Simulation summary

Compound; Symmetry; Case; Method; Remark; Result; experiment
bixbyite In2O3; Ia-3; -; DFT-HSE06; -; computed minimum direct energy gap 2.60 eV; optical gap = 3.7 eV (roughly, the onset of strong absorption, above a weak onset, at an unstated temperature)
BaLa2ZnS5; I4/mcm; Va(Ba), at the defect's most favorable μ limit; r²SCAN with HSE06 band edges; further charges may be stable; "formation energy E_f of the defect with charge 0 for a Fermi level at the top of the valence band 2.60 eV; formation energy E_f of the defect with charge -2 for a Fermi level at the top of the valence band 3.73 eV"; -
GaAl2N3; Imm2; -0.75% axial strain in the [001] direction; rMGGAC; doubtful: the run may have ended in a false, metastable or unconverged electronic or spin state; computed band gap Eg 4.1 eV; GaAl2N3 (alloy, P63mc): band gap = 4.87 eV (film, optical transmittance and reflectance)
Y4AsP2Se; P2/m; +0.75% biaxial strain in the (001) plane; PET-OMat-S (machine-learned potential); -; min. optical phonon freq. at Γ (imag. as negative) 97.97 1/cm; -